Computed values

[r2SCAN with HSE06 band edges] monoclinic Ca₄LaO₁₀B₃ in Cm, F_O center, 2a (0.17, 0, 0.08), allowed μ_i giving the lowest defect ΔH_f: formation energy in the +1 charge state with the Fermi level at the valence band maximum = -3.22 eV, formation energy in the 0 charge state with the Fermi level at the valence band maximum = 1.92 eV, formation energy in the -1 charge state with the Fermi level at the valence band maximum = 7.31 eV
[r²SCAN] tetragonal V₃Cr₂N₃ in I4/mmm, spin-unpolarized: shear modulus μ = 171 GPa, tensile modulus = 434 GPa
[GGA-PBEsol] orthorhombic La₃SbTe₂ in Immm: lowest Γ-point phonon frequency excluding acoustic modes (imaginary reported as negative) = 51.77 cm⁻¹
[r2SCAN+U] G-Ce₂Si₂O₇: E above hull = 6 meV atom⁻¹, volumetric mass density = 4.79 g cm⁻³ [expt.: density = 4.84 g/cm³ (type G (pseudo-orthorhombic, P21/n), powder, X-ray density)]
[HSE] ZnTiN2 in P3m1: computed direct band gap = 2.49 eV
[r2SCAN+rVV10 with HSE06 band edges] chalcopyrite AlInAs₂, Fe_In center: ZPL position for hole capture by a center of charge -1 = 0.93 eV, Franck-Condon shift d_FC for capture of a hole by a center of charge -1 = 0.08 eV, photoluminescence peak energy for radiative recombination of a valence-band hole with the defect in charge state -1 = 0.85 eV, PL FWHM (300 K, hole capture, initial charge -1) = 0.15 eV
[r²SCAN] orthorhombic ZrRh₂Ge in Cmcm: ΔE_f = -0.85 eV per atom
[GW (G0W0@r2SCAN)] YNiSb in F-43m: spectral weight of the quasiparticle peak at the VBM = 0.77, Z factor at the conduction band edge = 0.71
[HSEsol] half-Heusler CoTiSb in F4̄3m: G (polycrystalline average) = 92.2 GPa, E_iso = 235 GPa, ν_iso = 0.276, elastic stiffness c11 = 324 GPa, elastic stiffness c12 = 100 GPa, elastic stiffness c13 = 100 GPa [expt.: Young's modulus = 196 GPa (sound velocities)]
[a learned potential] a-Si-Ta-Al-Ti-O (cation ratio Si:Ta:Al:Ti = 36:29:27:8): specific mass = 3.918 g cm⁻³, number density = 67.128 atoms/nm³, mean coordination of the cations = 4.469
[HSE06+BSE] monoclinic Al₄GeO₈ in C2/m: binding energy of the lowest zero-momentum exciton = 0.775 eV, index of refraction at 589 nm (excitons included) = 1.778
[r2SCAN+rVV10 shifted to the HSE06 gap] monoclinic C₁₀H₁₆Br₆In₂P₂ in Pm: photon energy hν at the 1 per micron onset of direct absorption = 4.61 eV, computed energy difference ΔE (absorption onset minus band gap) = 0.08 eV, photon energy hν at the 10 per micron onset of direct absorption = 4.84 eV, α_dir(589 nm) = 0.00 per μm, η_max of an ideal 0.5 μm thick solar cell (direct transitions only) = 0.0 %
[PET-OMat-S (machine-learned potential)] W6RuCo in Pm-3 (remark: without LO-TO splitting): highest-frequency Γ mode without LO–TO splitting = 255 cm⁻¹
[r²SCAN] tetragonal GaInNi₂Co₂Mn₂ in P4̄m2: reflectivity for light of wavelength 450 nm = 41 %, reflectivity for light of wavelength 550 nm = 53 %, reflectivity for light of wavelength 633 nm = 56 %, reflectivity for light of wavelength 650 nm = 56 %
[r²SCAN] rhombohedral ZnCuNiLa in R3m: DOS(E_F) = 0.75 per eV per atom
[r²SCAN] AuSbTeO6 in P-31c: ω_p = 1.12 eV, Fermi-surface rms average of v_F = 2.22 ×10⁵ m/s, interconnect figure of merit ρλ = 129 ×10⁻¹⁶ Ω m², smallest principal plasma frequency = 1.10 eV, highest plasma frequency ω_p in any direction = 1.13 eV, product of resistivity and electron mean free path along the most favourable axis = 118 ×10⁻¹⁶ Ω m²
[r²SCAN] trigonal In₂GeF₆ in P3̄m1: 5s-projected electron count per In site in the occupied bands = 1.8, occupied In 5s band centre relative to the VBM = -0.82 eV, 5p-projected electron count per In site in the occupied bands = 0.4, occupied In 5p band centre relative to the VBM = -3.83 eV, 4s-projected electron count per Ge site in the occupied bands = 0.5, occupied Ge 4s band centre relative to the VBM = -8.65 eV
[r2SCAN+U+rVV10] monoclinic ScNi₂NaO₆ in C2/m: ΔE_f = -1.65 eV per atom
[r²SCAN] trigonal Nb₂MgSr₃O₉ in P3̄m1: 4d-projected electron count per Nb site in the occupied bands = 2.6, occupied Nb 4d band centre relative to the VBM = -3.64 eV, 2p-projected electron count per O site in the occupied bands = 5.1, occupied O 2p band centre relative to the VBM = -2.06 eV
[r²SCAN] tetragonal InTc₂Hf₃ in P4/mmm: ΔE_f = -0.51 eV per atom
[HSE] monoclinic C₂H₁₀AlB₅N₂O₁₀(100) surface in Pc, outermost layer H, subsurface OH₂, from the bulk band edges: E_vac − E_VBM = 7.27 eV
[r2SCAN+rVV10] monoclinic Pd₅TeSe₁₂ in C2/m: computed E_g = 0.00 eV
[HSE06 + spin-orbit coupling] orthorhombic AgLaBaSeS₂ in Cmcm, holes: thermoelectric power (TEP) at 600 K with doping of 1e+18 per cubic centimetre = 622 μV K⁻¹, thermoelectric power (TEP) at 600 K with doping of 1e+19 per cubic centimetre = 425 μV K⁻¹, thermoelectric power (TEP) at 600 K with doping of 1e+20 per cubic centimetre = 242 μV K⁻¹, thermoelectric power (TEP) at 600 K with doping of 1e+21 per cubic centimetre = 98 μV K⁻¹
[r²SCAN] orthorhombic Al₂Zn₂Ti₃(111) surface in Cmmm: surface energy = 1.70 J m⁻²
[r2SCAN+rVV10] orthorhombic ZrAg₂K₂Se₄ in C222: average Bader volume of K = 23.0 Å3, average Bader volume of Ag = 23.2 Å3, average Bader volume of Zr = 14.8 Å3, average Bader volume of Se = 36.8 Å3
[r2SCAN + spin-orbit coupling] monoclinic Pd₂BaSe₄ in P2₁/m (remark: The undoped crystal's own electrons and holes change the coefficient by 10 μV/K or more up to 10¹⁸ per cm³ at 600 K and up to 10¹⁹ at 900 K, and the second set's often at heavier doping and lower temperature too. Those values, of which some even have their sign reversed, hang on the gap, and on giving electrons and holes the same relaxation time. r2SCAN usually makes a gap too narrow. HSE06 gives these bands a gap of 1.09 eV): Seebeck coefficient S of the undoped material in its most conductive direction at 600 K = -349 μV K⁻¹, Seebeck coefficient S of the undoped material in its most conductive direction at 900 K = -289 μV K⁻¹, thermoelectric power of the undoped crystal along its second-best conducting axis at 600 K = -69 μV K⁻¹, thermoelectric power of the undoped crystal along its second-best conducting axis at 900 K = -322 μV K⁻¹, undoped Seebeck coefficient along the third-best conducting direction at 600 K = -417 μV K⁻¹, undoped Seebeck coefficient along the third-best conducting direction at 900 K = -78 μV K⁻¹
[HSE] Cu2Ti3W(PO4)6 in P1: computed E_g = 1.48 eV
[r2SCAN+rVV10] orthorhombic NbPTe₃Se in Cmmm: atomic volume = 27.2 Å3/atom
[r²SCAN] monoclinic Rh₆Zr₅Hf in C2/m: electric field gradient V_zz at Hf = -6.66 ×10²¹ V/m², Hf quadrupolar asymmetry parameter η_Q = 0.41, unsigned quadrupole coupling constant (QCC) of Hf = 543 MHz, highest NQR transition frequency for Hf = 114 MHz
[r2SCAN+rVV10] trigonal Th₂N₂S in P3̄m1: lattice thermal conductivity along the a axis at room temperature from the Boltzmann transport equation with r2SCAN = 23.32 W/(m K), κ_L along b at room temperature (r2SCAN, phonon BTE) = 23.32 W/(m K), c-axis lattice thermal conductivity at room temperature from the Boltzmann transport equation with r2SCAN = 12.60 W/(m K), κ-weighted median phonon MFP (r2SCAN, BTE, 300 K) = 84.0 nm, mean κ_lat at room temperature with no phonon–isotope scattering (r2SCAN phonon BTE) = 19.78 W/(m K), four-phonon scattering fraction for heat-carrying modes at room temperature from the Boltzmann transport equation with r2SCAN = 4.2 %
[r2SCAN+rVV10] hexagonal NbN(101̄0) with a cubic LaSe(100) overlayer: work of separation W_sep = 1.96 J m⁻², shortest interatomic distance across the interface = 2.42 angstrom, contact potential difference V_CPD = -3.29 eV
[r2SCAN+rVV10 with HSE06 band edges] monoclinic TiHf₂S₆ in C2/m, Ti_Hf center, at the defect's most favorable μ limit: defect formation energy at mid-gap = 0.14 eV